Task: estimate the DFT (PBEsol) result for TaNb3 (No. 225).
Answer: volume 17.5 Å³ per atom

Task: estimate the r2SCAN+D3(BJ) result for an isolated sheet of GaTeCl (No. 58) (2 layers).
Answer: cleavage energy 0.25 J/m²

Q: What does r2SCAN+rVV10 give for FeHf4I4 (No. 72)?
A: The net moment is 0.00 μB per atom.

Q: What does DFT (r2SCAN) give for Ra2RuH6 (No. 225)?
A: The net moment is 0.00 μB per atom.

Q: What does r2SCAN+U give for Li2NiUO4 (No. 44)?
A: The calculated least direct gap is 0.30 eV.

Q: What does VASP (PBE) give for Si in −1.5% strained Ge(001) in the presence of Te (Δμ = −0.05 eV)?
A: The surface energy is 0.356 J/m², the clearing potential is -0.518 eV, the distance to a phase boundary is 0.47 eV and the segregation energy is -0.0859 eV.

Q: What does DFT (PBEsol) give for Hf2RuC (No. 194)?
A: The calculated band gap is 0.00 eV.

Q: What does DFT (r2SCAN) give for CaHPO4 (No. 2)?
A: The volume is 11.2 Å³ per atom.
In experiments on CaHPO4 (P1), the volume is 11.05 Å³/atom (diffraction).

Task: estimate the r2SCAN+rVV10 result for Gd2Cu4GeSi3 (P4mm).
Answer: density 7.59 g/cm³, energy above competing phases 1 meV/atom, cohesive energy 4.97 eV/atom and states at Fermi level 0.24 per eV per atom

Task: estimate the DFT (r2SCAN) result for RbPtCrF6 (No. 216).
Answer: density 5.27 g/cm³ and cohesive energy 4.03 eV/atom

Task: estimate the DFT (PBE) result for LiLaGe2 (Pnma).
Answer: density 5.55 g/cm³, energy above competing phases -56 meV/atom, cohesive energy 4.03 eV/atom and states at Fermi level 0.30 per eV per atom

Q: What does DFT (r2SCAN) give for MgNbNi2Sb2 (No. 115)?
A: The energy of formation is -0.40 eV per atom.